Calculated properties

crystal	space group	case	method	remark	result	experiment
monoclinic Na3Tl2NbSe6	C2/m, monoclinic	-	r²SCAN+rVV10	-	lightness (L*) 60; CIELAB a* (+ red, − green) -1; b* coordinate in CIELAB colour space 10; chroma (C*_ab) 10	-
stibnite Sb2S3	Pnma	-	r²SCAN+rVV10	-	compression modulus 29 GPa	bulk modulus 27.2 GPa (300 K, synchrotron powder XRD)
AlSbI6	C2/m	-	r²SCAN+rVV10	-	shortest Al–I bond length 2.48 Å; shortest Sb–I bond length 2.74 Å	-
xenotime ErPO4	-	magnesium-on-erbium substitution (MgEr)	r²SCAN with HSE06 band edges	further charges may be stable	zero-phonon line energy E_ZPL for capture of an electron by the defect with charge 0 6.77 eV; Franck-Condon shift d_FC for capture of an electron by a center of charge 0 1.33 eV; mean phonon energy ħω for electron capture at q = 0 77 meV; Huang–Rhys factor (lower bound) for electron capture in the 0 charge state 17.3; classical energy barrier to non-radiative electron capture by the defect in charge state 0 5.53 eV; peak emission energy E_em for electron capture at charge 0 (if radiative) 5.43 eV	-
orthorhombic SrMgAg2Ge	Imm2, orthorhombic	-	r²SCAN	metallic, and in good metals electrons carry most of the heat	Pugh's ductility index (B/G) 2.90; longitudinal acoustic velocity 3.71 km/s; transverse speed of sound 1.80 km/s; mean acoustic wave velocity 2.03 km/s; characteristic Debye temperature Θ 212 K; minimal lattice thermal conductivity (k_min) 0.50 W/(m·K)	-
Y6BiO12	R-3	-	rVV10	-	N(E) within ~0.4 eV of E_F 0.580 states/eV per atom	-
orthorhombic CdZn4Te4Se	Imm2, orthorhombic	Zn 2p XPS peak, reference: zinc, in space group 194	r²SCAN	-	binding energy with respect to the top of the valence band 1021.56 eV; ΔBE -0.24 eV; core-level binding energy shift due to initial-state effects -1.17 eV; relaxation contribution to the binding energy shift 0.93 eV	-
rhombohedral La2MgNiO6	R-3, rhombohedral	missing lanthanum atom (VLa), in the growth limit that most favours this defect	r²SCAN with HSE06 band edges	further charges may be stable	E_form (E_F at midgap) 4.95 eV	-
monoclinic AgPtO2	P2/m, monoclinic	sulfur-on-oxygen substitution (SO), 2n site at (0.41, 0.5, 0.77), chemical potentials fixed by the decomposition phases	r²SCAN with HSE06 band edges	-	formation energy in the 0 charge state with the Fermi level at the valence band maximum 3.50 eV	-
Rb2Mg2PBi	P4mm	-	GGA-PBEsol	doubtful	average high-frequency dielectric constant 8.706; mean κ_lat (T = 300 K) 1.925 W/(m·K); lattice thermal conductivity perpendicular to the c axis at 300 K 2.504 W/(m·K); lattice thermal conductivity parallel to c (300 K) 0.768 W/(m·K); directionally averaged lattice thermal conductivity at 300 K without isotope scattering 1.942 W/(m·K); direction-averaged n(0) 2.951	-
monoclinic CaFe2Br8	C2/m, monoclinic	-	r²SCAN+U+rVV10	-	magnetization M 0.00 Bohr magnetons per atom	-
LaPd7Zn5	Imm2	-	r²SCAN	-	shortest Pd–Zn bond length 2.55 Å; minimum Zn–Zn interatomic distance 2.60 Å; shortest La–Pd bond length 2.97 Å	-